formula	space group	theory	result	measured
rhabdophane-type SmPO₄	P6₄22, No. 181	r2SCAN	bulk modulus 111 GPa	SmPO4 (P21/c): bulk modulus 127 GPa (polycrystal)
monoclinic Al₄Mn₁₃Sb₂Si₂O₂₈	C2/m, No. 12	r2SCAN+U	distance to the convex hull 0.0 meV atom⁻¹; crystal density 4.56 g cm⁻³; formation energy E_f calculated with spin–orbit coupling (SOC) -2.432 eV per atom	-